Calculated properties

| Formula | Symmetry | Case | expt. | Functional | Remark | Result |
|---|---|---|---|---|---|---|
| Co2GaAl | P4/mmm | (001) surface, ending in half a plane of Co over GaAl | - | r²SCAN | - | mean of the two principal surface stresses (tension positive) 1.3 N/m |
| AlCu7Co4 | Cm, monoclinic | neutral Co-site vacancy (next to 1 Al, 2 Co and 9 Cu), 36-atom supercell | - | PBEsol | - | electronic density of states near the Fermi level (within about 0.4 eV) 0.809 states/eV per atom; spin polarization P close to the Fermi level -51.46 %; cell spin magnetic moment 14.26 Bohr magnetons; highest spin magnetic moment among all atomic sites 1.403 Bohr magnetons |
| PtMo2Ti2 | I4/mmm, tetragonal | - | - | PBEsol | - | C33 361.9 GPa; C44 88.63 GPa; Drude ħω_p (rms average over x, y and z) 4.544 eV; ω_p (basal plane) 4.940 eV; Drude plasma energy ħω_p along the c axis 3.625 eV; product of resistivity and electron mean free path, averaged over directions 12.11 10⁻¹⁶ Ω m² |
| Hg5Cu4Mn | P4/mmm, tetragonal | biaxial ε_∥ = +2.4%, (001) plane | - | r²SCAN | - | atomic volume 17 Å³/atom |
| ordered TaTe1.25S0.75 | Cm, monoclinic | - | - | r2SCAN+rVV10 | - | computed VBM–CBM gap 0.0 eV |
| BaInAs | P3m1 | - | - | r2SCAN+rVV10 | - | minimum In–As interatomic distance 2.84 Å; minimum Ba–As interatomic distance 3.25 Å |
| stannite CdCu2SiTe4 | I-42m, tetragonal | - | - | r2SCAN+rVV10 | - | Cu 3d PDOS per atom integrated over occupied states 9.8; normalized first moment of the occupied Cu 3d projected density of states about the VBM -2.32 eV; Cd 4d PDOS per atom integrated over occupied states 10; normalized first moment of the occupied Cd 4d projected density of states about the VBM -9.11 eV; Si 3p PDOS per atom integrated over occupied states 2.5; Te 5s PDOS per atom integrated over occupied states 1.8 |
| Sr2NF | R3m, rhombohedral | - | - | r²SCAN | - | minimum Sr–N interatomic distance 2.55 Å; minimum Sr–F interatomic distance 2.74 Å |
| LaRb3Br6 | C2/m, monoclinic | with the lattice vectors of Rb3LaCl6 | - | HSE06 | - | computed VBM–CBM gap 5.7 eV |
| Cd3As2 | I41/acd | - | optical gap = 0.2 eV (5 K, infrared reflectivity) | rev-vdW-DF2 | - | computed VBM–CBM gap 0.0 eV |
| SrCaC2O6 | Pmc2_1, orthorhombic | F substitutional on O, at (0.5, 0.15, 0.88) on the 2b Wyckoff position | - | r2SCAN with HSE06 band edges | - | number of unpaired electrons in the +1 charge state 0.00; number of unpaired electrons in the 0 charge state 1; number of unpaired electrons in the -1 charge state 0.00 |
| Y4P3Se | I4/mmm | - | - | r²SCAN | - | resistivity × MFP, worst axis 29.2 ×10⁻¹⁶ Ω m² |
| CaFe2O4-type Al2MgO4 | - | interstitial Mg | - | r2SCAN with HSE06 band edges | further charges may be stable | emission FWHM at 300 K for hole capture in charge state +1 0.88 eV |
| Fe2ZrYCGe2 | Cm, monoclinic | - | - | PET-OMat-S (machine-learned potential) | - | bulk modulus K 135 GPa |
| Mg2CoF6 | R3 | - | - | r2SCAN+U | without LO-TO splitting | highest optical phonon frequency at Γ 510 cm-1 |
| BaSrV4N8 | P-31m | at 600 K | - | r²SCAN | - | phononic part of the thermal conductivity 3.0 W/(m K); isotopically pure κ_ph 3.0 W/(m K); lattice thermal conductivity κ_L for 100 nm grains 2.5 W/(m K); phononic thermal diffusivity 1.2 mm²/s; C_V per unit volume 2.54 MJ/(m³ K); heat-capacity-weighted anharmonic linewidth (% of frequency) 3.0 |
| Cmcm NaAlF4(010) on P2/c ScNbO4(110) | - | - | - | r2SCAN+rVV10 | - | work of interfacial separation 1.16 J/m²; minimum atom–atom distance between film and substrate 2.25 Å; interfacial dipole shift -0.991 eV |
| ordered ZrTe0.5S1.5 | C2/m, monoclinic | - | - | r2SCAN with spin–orbit coupling | The undoped crystal's own electrons and holes change the coefficient by 10 μV/K or more up to 10¹⁹ per cm³ at 300 K, up to 10²⁰ at 600 K and up to 10²⁰ at 900 K, and the second set's often at heavier doping and lower temperature too. Those values hang on the gap, and on giving electrons and holes the same relaxation time. r2SCAN usually makes a gap too narrow. HSE06 gives these bands a gap of 0.39 eV | zero-doping Seebeck coefficient at 300 K in the third most conductive principal direction -318 uV/K; zero-doping Seebeck coefficient at 600 K in the third most conductive principal direction -276 uV/K; zero-doping Seebeck coefficient at 900 K in the third most conductive principal direction -253 uV/K |
| BaAl4O7 | Pnma | - | - | r²SCAN | - | hole effective mass along [001] 6.8 m₀; hole eff. mass (b direction) 7.3 m₀; hole effective mass along the a axis 21 m₀ |
| A15 AlNb3 | Pm-3n, cubic | - | formation enthalpy = -77 kJ/mol, or -0.2 eV/atom (powder, 298 K, Knudsen effusion vapour pressure) | PBEsol | - | formation energy per atom -0.2 eV atom⁻¹ |
| Ga6La4O15(1 1 0) surface | Ima2, orthorhombic | half a layer of Ga termination above O, from the bulk band edges | - | r²SCAN | - | surface electron affinity (EA) 2.6 eV |
| ZnPt2Hf | Fm-3m, cubic | - | - | r²SCAN | - | interband part of Im ε(ω) at a photon energy of 3 eV 7.4; interband part of Im ε(ω) at a photon energy of 5 eV 8.6 |
| Co5Si | Cmmm | - | - | r²SCAN | - | L* 77; color coordinate a* 3; colour coordinate b* 2; chroma in the CIE L*a*b* colour space 4 |
| Ag6Pd6Ba | Immm, orthorhombic | - | - | r²SCAN | - | Bader volume averaged over Ba sites 23.5 Å³; Bader volume averaged over Pd sites 17.7 Å³; Bader volume averaged over Ag sites 17.7 Å³ |
| RbSCN | Pnma, orthorhombic | - | - | r2SCAN+rVV10 shifted to the HSE06 gap | - | refractive index in the long-wavelength limit 1.64; optical permittivity ε_opt 2.69; refractive index at a wavelength of 589 nm 1.67; double refraction at long wavelengths 0.263; birefringence Δn at 589 nm 0.292; V-number 28 |
| vertical MoSSe/GeH heterostructure of monolayers | - | - | - | HSE06 with r2SCAN's spin-orbit shift | - | computed band gap of GeH 1.95 eV; computed band gap of MoSSe 1.94 eV |
| zinc-blende CdTe | F-43m | -0.8% uniaxial strain along [110] | - | PBEsol+D3 | - | frequency of the lowest Γ-point optical mode (negative values denote imaginary frequencies) 156.8 cm-1 |
| MgNa4TeO6 | C2, monoclinic | N substitutional on O, 4c site at fractional coordinates (0.2, 0.65, 0.71), growth optimized for forming this defect | - | r2SCAN with HSE06 band edges | - | formation energy in the +1 charge state with the Fermi level at the valence band maximum 2.30 eV; formation energy in the 0 charge state with the Fermi level at the valence band maximum 3.65 eV; formation energy in the -1 charge state with the Fermi level at the valence band maximum 6.67 eV |
| PdTi | P4/mmm, tetragonal | - | - | r²SCAN | - | reflectivity for light of wavelength 450 nm 45 %; reflectivity for light of wavelength 550 nm 51 %; reflectivity for light of wavelength 633 nm 57 %; reflectivity for light of wavelength 650 nm 59 % |
| ZnInScSe3(1 0 0) surface | P2_1/m, monoclinic | 14.6 Å slab | - | WC | doubtful: it includes the strain energy of another functional's geometry | surface energy per unit area 0.4 J/m² |
| Y5Sb2P | Pnma, orthorhombic | - | - | r2SCAN+rVV10 | - | Y 4d PDOS per atom integrated over occupied states 2.2; normalized first moment of the occupied Y 4d projected density of states about E_F -1.99 eV; Sb 5s PDOS per atom integrated over occupied states 1.5; normalized first moment of the occupied Sb 5s projected density of states about E_F -9.91 eV; Sb 5p PDOS per atom integrated over occupied states 3.8; normalized first moment of the occupied Sb 5p projected density of states about E_F -3.14 eV |
| film of Pt3Cu on SiO2 | - | - | - | r²SCAN | a learned potential made the glass | eWF 4.76 eV; Φ_m of the separated electrode 5.12 eV; work per unit area to separate the interface without relaxation 0.476 J/m² |